compound; symmetry; case; lab value; theory; result
Ba2NBr; C2/m; -; -; PET-OMAD-S (machine-learned potential); "average linear CTE at 300 K 14.33 ×10⁻⁶ K⁻¹; Gruneisen gamma at 300 K 1.158; C_p at 300 K 97.76 J/(mol K); S at 298.15 K 177.32 J/(mol K)"
ZrGe; Cmcm; element: Ge; -; PBEsol, harmonic; "ω_upper/ω_lower for the first phonon band gap (PBEsol, 1 if none) 1; phonon zero-point energy (ZPE) with the PBEsol functional 32.7 meV/atom; harmonic lattice entropy at 298 K from PBEsol phonons 63.0 J/(mol K); PBEsol germanium phonon band center 185 cm-1; germanium mean force constant ⟨F⟩ calculated with PBEsol 162 N/m; PBEsol rms displacement of Ge along one axis at 0 K 0.0383 Å"
Ni₅CuP; P4/mmm; double counting: fixed, kelvin: 600; -; PBEsol+DMFT at 600 K with a fixed double counting; "magnetic-ion share of the DMFT DOS at the gap edge where that share is smaller (0 if gapless or if a wide band sets the gap) 0.0 %; electronic heat capacity coefficient by DMFT 16.1 mJ/(mol K²)"
Li4Zn3CdAs4; P-43m; -; -; PET-OMAD-S (machine-learned potential); "average linear CTE at 300 K 16.07 ×10⁻⁶ K⁻¹; Gruneisen gamma at 300 K 1.266; C_p at 300 K 279.5 J/(mol K); S at 298.15 K 376.7 J/(mol K)"
Pb₂AlTaO₆; Fm3̄m; -; -; PBEsol, harmonic, at constant volume; vibrational heat capacity at 298 K from PBEsol harmonic phonon calculations 201 J/(mol K)
Ra2ZrTiO6; Amm2; temperature: 1000; -; self-consistent phonons (a learned potential corrected by PBEsol, on DFT's structure as the potential relaxed it when warm); "SCPH phonon entropy at 1000 K using a machine-learned potential corrected to PBEsol 519 J/(mol K); onset temperature of dynamic stability by SCPH using a PBEsol-corrected machine-learning potential 0.0 K"
Na₅GeP₃O₁₂; R32; -; -; PET-MAD, harmonic, at constant volume, on a structure that the potential relaxed and DFT didn't; harmonic heat capacity at 298 K by a learned potential 370 J/(mol K)
VFeP; Pnma; -; -; PBEsol, quasi-harmonic to first order, at constant pressure, with the electrons' part, if any; isobaric heat capacity C_p at 300 K (PBEsol) 64.8 J/(mol K)
AgLaTe₂; P4̄2₁m; -; -; a learned potential, harmonic, on a structure that the potential relaxed and DFT didn't; "upper-to-lower edge frequency ratio of the lowest phonon band gap (machine-learning potential, 1 if no gap) 1; MLIP zero-point energy E_ZPE 16.6 meV/atom; vibrational entropy at 298 K from a machine-learning potential 199.2 J/(mol K)"
rocksalt BaO; Fm3̄m; -; linear thermal expansion coefficient 12.8 10⁻⁶/K (NaCl type, mean coefficient on heating, labelled alpha-1000), Grüneisen parameter 1.631 (rock salt, 298 K), heat capacity 47.5 J/(mol K) (298.15 K), standard entropy 72.09 J/(mol K) (298.15 K); DFT (PBEsol); "average linear CTE at 300 K 15.14 ×10⁻⁶ K⁻¹; Gruneisen gamma at 300 K 1.878; C_p at 300 K 48.32 J/(mol K); S at 298.15 K 73.70 J/(mol K)"
Sc₃Mo₂Sn₃Si; P6₃/mcm; -; -; a learned potential, quasi-harmonic to first order, at constant pressure, on a structure that the potential relaxed and DFT didn't; MLIP-predicted specific heat at constant pressure at 300 K 210.6 J/(mol K)
stannite-type Cu₂HgSnSe₄; -; element: Cu; -; r²SCAN, harmonic, at constant volume; harmonic phonon specific heat C_ph at 298 K using the r2SCAN functional 192.0 J/(mol K)
Li₂B₄O₇; I4₁cd; -; heat capacity 183.05 J/(mol K) (single crystal, 298.15 K, drop calorimetry); PBEsol, quasi-harmonic to first order, at constant pressure, with the electrons' part, if any; isobaric heat capacity C_p at 300 K (PBEsol) 176 J/(mol K)
SmCo2B2; I4/mmm; -; -; PBEsol, harmonic, at constant volume; vibrational heat capacity at 298 K from PBEsol harmonic phonon calculations 96.5 J/(mol K)
LaZn₅; P6/mmm; -; -; PET-OMAD-S (machine-learned potential); "frequency of the lowest Γ-point optical mode (negative values denote imaginary frequencies) 78.55 cm-1; average linear CTE at 300 K 21.91 ×10⁻⁶ K⁻¹; Gruneisen gamma at 300 K 2.212; C_p at 300 K 151.20 J/(mol K); S at 298.15 K 243.00 J/(mol K)"
YRu2Si2; I4/mmm; -; -; a learned potential, quasi-harmonic to first order, at constant pressure, on a structure that the potential relaxed and DFT didn't; MLIP-predicted specific heat at constant pressure at 300 K 110.5 J/(mol K)
alpha-Ti; P6₃/mmc; at 10 GPa; "Ti (P63/mmc) at ambient pressure: Grüneisen parameter 1.18 (at normal volume (V/V0 = 1)), standard entropy 30.7 J/(mol K) (298.15 K, evaluated compilation); Ti (hcp, P63/mmc) at ambient pressure: heat capacity 25.2 J/(mol K); Ti (hexagonal, P63/mmc) at ambient pressure: linear thermal expansion coefficient 8.2 10⁻⁶/K"; DFT (PBEsol); "frequency of the lowest Γ-point optical mode (negative values denote imaginary frequencies) 119.7 cm-1; average linear CTE at 300 K 4.694 ×10⁻⁶ K⁻¹; Gruneisen gamma at 300 K 0.843; C_p at 300 K 23.85 J/(mol K); S at 298.15 K 30.00 J/(mol K)"
ScTi₃N₄; I4/mmm; -; -; a learned potential, harmonic, at constant volume, on a structure that the potential relaxed and DFT didn't; harmonic heat capacity at 298 K by a learned potential 144.0 J/(mol K)
GdMo₂Al₄; I4/mmm; -; -; a learned potential, quasi-harmonic to first order, at constant pressure, on a structure that the potential relaxed and DFT didn't; MLIP-predicted specific heat at constant pressure at 300 K 158.2 J/(mol K)
2H-LiNbS2; P63/mmc; -; -; PET-OMAD-S (machine-learned potential); S at 298.15 K 87.88 J/(mol K)
La₃BS₆; Cmc2₁; -; -; a learned potential, harmonic, at constant volume, on a structure that the potential relaxed and DFT didn't; harmonic heat capacity at 298 K by a learned potential 219 J/(mol K)
K2LiCuTe2; P-4m2; element: Cu; -; r²SCAN+rVV10, harmonic, at constant volume; harmonic phonon specific heat C_ph at 298 K using the r2SCAN functional 142.8 J/(mol K)
cubic BAs; F-43m; at 12 GPa; "BAs (F-43m) at ambient pressure: linear thermal expansion coefficient 3.6 10⁻⁶/K (298 K, X-ray and neutron diffraction), Grüneisen parameter 0.82 (295 K, from measured expansion), standard entropy 31.5 J/(mol K) (298 K); BAs (zincblende, F-43m) at ambient pressure: heat capacity 31.4 J/(mol K) (300 K)"; PET-OMAD-S (machine-learned potential); "average linear CTE at 300 K 2.665 ×10⁻⁶ K⁻¹; Gruneisen gamma at 300 K 0.675; C_p at 300 K 32.98 J/(mol K); S at 298.15 K 31.38 J/(mol K)"
rhombohedral LaNiO₃; -; double counting: following, kelvin: 600; LaNiO3 (R-3c): band gap 0 eV (a metal, no gap), Sommerfeld coefficient 11.7 mJ/(mol K²) (on a single crystal); PBEsol+DMFT at 600 K with no U on the anions, paramagnetic; "DMFT-calculated electronic gap of the paramagnet 0.0 eV; effective mass enhancement from dynamical mean-field theory 2.2; DMFT electronic specific heat coefficient per formula unit 9.9 mJ/(mol K²); DMFT long-time local moment along one axis in the paramagnetic state, maximum over sites 0.5 Bohr magnetons; largest single-axis instantaneous local moment from dynamical mean-field theory 1.33 Bohr magnetons"
antifluorite Li2Se; Fm-3m; -; heat capacity 71.47 J/(mol K) (298.15 K), standard entropy 71.13 J/(mol K) (298.15 K); PET-OMAD-S (machine-learned potential); "average linear CTE at 300 K 25.70 ×10⁻⁶ K⁻¹; Gruneisen gamma at 300 K 1.269; C_p at 300 K 67.41 J/(mol K); S at 298.15 K 76.86 J/(mol K)"
ZnO; F-43m; -; "ZnO (P63mc): Grüneisen parameter 0.81; ZnO (zincite, P63mc): linear thermal expansion coefficient 4 10⁻⁶/K, heat capacity 40.25 J/(mol K) (298 K), standard entropy 43.64 J/(mol K) (298 K)"; PET-OMAD-S (machine-learned potential); "average linear CTE at 300 K 3.366 ×10⁻⁶ K⁻¹; Gruneisen gamma at 300 K 0.509; C_p at 300 K 40.44 J/(mol K); S at 298.15 K 45.76 J/(mol K)"
LaAl₂Ge₂; P3̄m1; element: Ge; -; PBEsol, harmonic, at constant volume; vibrational heat capacity at 298 K from PBEsol harmonic phonon calculations 116.0 J/(mol K)
ordered Mg₀.₇₅Cd₀.₂₅Te; P4̄3m; -; -; DFT (PBEsol); "average linear CTE at 300 K 3.953 ×10⁻⁶ K⁻¹; Gruneisen gamma at 300 K 0.381; C_p at 300 K 47.44 J/(mol K); S at 298.15 K 82.04 J/(mol K)"
HfCu₂In; Fm3̄m; -; -; DFT (PBEsol); "frequency of the lowest Γ-point optical mode (negative values denote imaginary frequencies) 138.9 cm-1; average linear CTE at 300 K 11.63 ×10⁻⁶ K⁻¹; Gruneisen gamma at 300 K 1.913; C_p at 300 K 99.04 J/(mol K); S at 298.15 K 155.08 J/(mol K)"
Pr₂MgGe₂; P4/mbm; -; -; PBEsol, quasi-harmonic to first order, at constant pressure, with the electrons' part, if any; isobaric heat capacity C_p at 300 K (PBEsol) 123.0 J/(mol K)
marcasite-type RuSb₂; Pnnm; -; -; r²SCAN, quasi-harmonic to first order, at constant pressure; r2SCAN-calculated heat capacity Cp at 300 K 71.7 J/(mol K)
Nb₄WSnC₄; P6̄m2; -; -; PBEsol, quasi-harmonic to first order, at constant pressure; isobaric heat capacity C_p at 300 K (PBEsol) 195 J/(mol K)